{"formula": "La2Pd3ZnGa4", "sg": "P-4m2", "xc": "r²SCAN", "shear modulus [GPa]": 20.0, "Young's modulus [GPa]": 56.2, "Poisson's ratio": 0.41, "crystallographic density D_x [g/cc]": 7.95, "bulk modulus −V(∂P/∂V) [GPa]": 101, "A^U": 2.9}
{"formula": "TaNb2S3Se3", "sg": "P3m1", "xc": "r2SCAN-L", "N(E) within ~0.2 eV of E_F [states/eV per atom]": 0.634}
{"formula": "AlZr4Se8", "sg": "F-43m", "xc": "r²SCAN", "unscreened Drude plasma energy [eV]": 1.78, "lowest volume plasmon energy E_p [eV]": 18.71, "solar absorptance α_s (opaque) [%]": 71, "visible transmittance T_vis at a film thickness of 10 nm [%]": 52, "avg. Im ε_inter for λ from 800 to 2500 nm": 6.5}
{"formula": "Ba12SrAu7", "sg": "R-3", "xc": "r²SCAN", "calculated band gap with SOC [eV]": 0.00}
{"formula": "YRh2Al2", "sg": "I4/mmm", "case": "on the lattice of YCo2Al2", "xc": "HSE06", "compression modulus [GPa]": 211}
{"formula": "PdZnAs", "sg": "F-43m", "xc": "r²SCAN", "r2SCAN resistivity of a square wire of width 8 nm at 300 K [μΩ cm]": 55.1}
{"formula": "NH4AsO2", "sg": "P21/c", "xc": "r2SCAN+rVV10 shifted to the HSE06 gap", "refractive index n for 589 nm light polarised at 38° to the c axis": 1.73, "refractive index for 589 nm light polarised at an angle of 35° to the a-axis": 1.84, "refractive index along the b axis at 589 nm": 1.85}
{"formula": "BaEu6H2Si3B6O26", "sg": "P6mm", "xc": "r²SCAN", "calculated direct band gap [eV]": 0.56}
{"formula": "F-43m ZnTe(110) on P-3m1 HfS2(0001)", "xc": "r2SCAN+rVV10 with HSE06 band edges", "valence band step from the substrate to the film [eV]": 1.32, "conduction band step from the substrate to the film [eV]": 1.51}
{"formula": "Nb4GaC3", "sg": "P63/mmc", "case": "dilute O dopant", "xc": "r²SCAN", "enthalpy of solution of O substituting for C [eV]": -3.37, "C-site substitutional solution enthalpy of O at solute saturation [eV]": 0.53, "ΔV per O-for-C substitution [Å3]": 1.6}
{"formula": "α-P3N5", "sg": "C2/c", "case": "N vacancy, site 8f at 0.13 0.36 0.19", "xc": "r2SCAN with HSE06 band edges", "remark": "further charges may be stable", "number of unpaired electrons in the +1 charge state": 0.00, "number of unpaired electrons in the 0 charge state": 1, "number of unpaired electrons in the -1 charge state": 0.00, "number of unpaired electrons in the -2 charge state": 1}
{"formula": "YSc3(BO3)4", "sg": "R32", "xc": "r²SCAN", "Fröhlich polaron constant α of conduction electrons": 8.49, "dimensionless Fröhlich hole–phonon coupling constant": 5.76, "average LO phonon energy [meV]": 70}
{"formula": "YHf4Rh5", "sg": "P4/mmm", "xc": "r²SCAN", "ε′(633 nm)": -1.4, "imaginary part of the dielectric constant at a wavelength of 633 nm": 11}
{"formula": "Mg3GaO", "sg": "Pm-3m", "case": "(100)-oriented surface", "xc": "PBEsol", "E_surf [J/m²]": 0.88}
{"formula": "K2Co(CO3)2·4H2O", "sg": "P21/c", "case": "(10-1)-oriented surface, 2 H termination above a half layer of O4H4, O and KC, from the bulk band edges", "xc": "r2SCAN+U+rVV10", "surface electron affinity (EA) [eV]": 1.38}
{"formula": "half-Heusler HoPdBi", "case": "oxygen dopant on a bismuth site, in the growth that favours it most", "xc": "r2SCAN with HSE06 band edges", "E_form at the VBM (q = -1) [eV]": 4.27}
{"formula": "C12H11NO3", "sg": "P-1", "xc": "r2SCAN+rVV10", "E_above_hull [meV per atom]": 188, "E_coh [eV per atom]": 5.12, "crystallographic density D_x [g/cc]": 1.53}
{"formula": "SrBO3", "sg": "P1", "xc": "MACE-MPA-0 (machine-learned potential)", "compression modulus [GPa]": 57}
{"formula": "Ba3CaS4", "sg": "Cmmm", "case": "at 300 K", "xc": "r2SCAN+rVV10", "heat-carrier mean free path (median) [nm]": 74, "median group velocity of heat-carrying phonons [km/s]": 2.2, "median lifetime of heat-carrying phonons [ps]": 25}
{"formula": "amorphous Ge34Te30Ga20Se16", "xc": "r2SCAN+rVV10", "remark": "a learned potential made the glass", "harmonic vibrational heat capacity per unit mass at 500 K [J/g·K]": 0.274, "harmonic vibrational heat capacity per unit mass at 600 K [J/g·K]": 0.275}
{"formula": "KMnCl3", "sg": "Pm-3m", "xc": "r2SCAN+U", "d_NN(Mn–Cl) [angstrom]": 2.51, "d_NN(K–Cl) [angstrom]": 3.55}
{"formula": "Mg8Te7S", "sg": "P-43m", "case": "ion: Mn2+", "xc": "a hybrid's calculation of manganese's light (HSE06 ΔSCF on r2SCAN+U's structure, scaled to measurement)", "emission energy E_em of Mn²⁺ [eV]": 2.37}
{"formula": "BaGd2ZnO5", "sg": "Pnma", "case": "at 300 K", "xc": "r²SCAN", "lattice heat conductivity [W m-1 K-1]": 2.9, "isotopically pure κ_ph [W m-1 K-1]": 2.9, "lattice thermal conductivity κ_L for 100 nm grains [W m-1 K-1]": 2.2, "lattice thermal diffusivity [mm²/s]": 1.2, "constant-volume heat capacity [MJ/(m³ K)]": 2.48, "heat-capacity-weighted anharmonic linewidth (% of frequency)": 3.4}
{"formula": "KSbCl4", "sg": "C2/m", "xc": "r2SCAN+D3(BJ)", "compression modulus [GPa]": 17}
{"formula": "AcFePoO6", "sg": "P-31c", "xc": "r2SCAN+U", "volume [Å³ per atom]": 15.0}
{"formula": "Ti6Nb3Zn", "sg": "P21/m", "xc": "r²SCAN", "titanium 3d occupation number per atom": 2.9, "Ti 3d-band center vs. E_F (occupied states) [eV]": -1.22, "niobium 4d occupation number per atom": 4.5, "Nb 4d-band center vs. E_F (occupied states) [eV]": -1.54, "zinc 3d occupation number per atom": 9.9, "Zn 3d-band center vs. E_F (occupied states) [eV]": -7.09}
{"formula": "Sr3Nb2O7", "sg": "I4/mmm", "xc": "r²SCAN", "visible transmittance T_vis at a film thickness of 10 nm [%]": 93, "width of the hyperbolic frequency range [eV]": 0.57, "avg. Im ε_inter for λ from 800 to 2500 nm": 6.8}
{"formula": "FeScIn2O6", "sg": "R3", "xc": "r2SCAN+U", "Neel temperature [K]": 4.9, "T_ord (mean field) [K]": 6.4, "Curie–Weiss temperature [K]": -9.5, "magnon bandwidth [meV]": 0.76, "max. magnon speed [km/s]": 0.51}
{"formula": "Ni3(O2)4", "sg": "R-3", "xc": "r²SCAN", "net spin moment [μ_B/atom]": 0.11}
{"formula": "NbCu2", "sg": "P6/mmm", "xc": "r²SCAN", "electrical resistivity along the a axis at 300 K [μΩ cm]": 34, "resistivity parallel to c at 300 K [μΩ cm]": 3.9}
{"formula": "GaN channel with a Ge0.8Ga0.2O1.9 dielectric", "xc": "r2SCAN with hybrid band edges", "remark": "a learned potential made the glass", "valence-edge offset (barrier for holes) [eV]": 2.062}
{"formula": "Al10Ge2O19", "sg": "Cmc21", "xc": "r²SCAN", "heat capacity per unit mass at constant volume and 298 K [J/g·K]": 0.695}